| compound | symmetry | theory | result | experiment |
|---|---|---|---|---|
| NbGe2 | P6222 | PBEsol+DMFT | electronic heat capacity coefficient γ 4.041 mJ/(mol K²) | Sommerfeld coefficient 7.35 mJ/(mol K²) (by heat capacity, on a single crystal) |
| tetragonal Cu2RhAl3 | P4/mmm, no. 123 | PBEsol+DMFT | electronic heat capacity coefficient γ 5.376 mJ/(mol K²) | - |
| orthorhombic Ni2Mn3O8 | Pmn21, no. 31 | a learned potential, harmonic, at constant volume, on a structure that the potential relaxed and DFT didn't | harmonic heat capacity at 298 K by a learned potential 231 J/(mol K) | - |
| orthorhombic Y3RuO7 | C2221, no. 20 | r²SCAN | isochoric heat capacity (50 K) 31 J/(mol K); isochoric heat capacity (100 K) 88 J/(mol K); isochoric heat capacity (200 K) 173 J/(mol K); isochoric heat capacity (298 K) 216 J/(mol K); isochoric heat capacity (600 K) 256 J/(mol K); isochoric heat capacity (1000 K) 267 J/(mol K) | - |
| rhombohedral sodium hexafluorobismuthate (NaBiF6) | R-3, no. 148 | r²SCAN | vibrational entropy (50 K) 37.6 J/(mol K); vibrational entropy (100 K) 89.6 J/(mol K); vibrational entropy (200 K) 176.0 J/(mol K); vibrational entropy (298 K) 240.0 J/(mol K); vibrational entropy (600 K) 367.2 J/(mol K); vibrational entropy (1000 K) 466.4 J/(mol K) | - |
| orthorhombic YAsS | Pnma, no. 62 | r²SCAN | cohesive energy 5.11 eV/atom; states at Fermi level 0.007 per eV per atom; unenhanced Sommerfeld coefficient 0.048 mJ/(mol K²); density 5.21 g/cm³ | - |
| tetragonal CaRhSn | P4/nmm, no. 129 | PBEsol+DMFT | electronic heat capacity coefficient γ 5.241 mJ/(mol K²) | - |
| MgTi2Ir2 | P4/mbm | r²SCAN | energy above hull 32 meV/atom; cohesive energy 5.81 eV/atom; states at Fermi level 0.61 per eV per atom; unenhanced Sommerfeld coefficient 7.15 mJ/(mol K²); density 10.25 g/cm³; formation energy with spin-orbit coupling -0.737 eV/atom | - |
| tetragonal Zr5S4 | I4/m, no. 87 | r²SCAN | energy above hull 210 meV/atom; cohesive energy 5.92 eV/atom; states at Fermi level 0.71 per eV per atom; unenhanced Sommerfeld coefficient 15.03 mJ/(mol K²); density 5.24 g/cm³ | - |
| orthorhombic La4GaSi3 | Pmm2, no. 25 | r²SCAN | energy above hull 3 meV/atom; cohesive energy 4.86 eV/atom; states at Fermi level 0.50 per eV per atom; unenhanced Sommerfeld coefficient 9.52 mJ/(mol K²); density 5.55 g/cm³ | - |
| TiRhZn6 | P-6m2 | r²SCAN | energy above hull 86 meV/atom; cohesive energy 2.60 eV/atom; states at Fermi level 0.38 per eV per atom; unenhanced Sommerfeld coefficient 7.20 mJ/(mol K²); density 8.08 g/cm³ | - |
| triclinic CrCo3Ni | P-1, no. 2 | r²SCAN | energy above hull 168 meV/atom; cohesive energy 4.31 eV/atom; states at Fermi level 0.84 per eV per atom; unenhanced Sommerfeld coefficient 9.90 mJ/(mol K²); density 8.66 g/cm³ | - |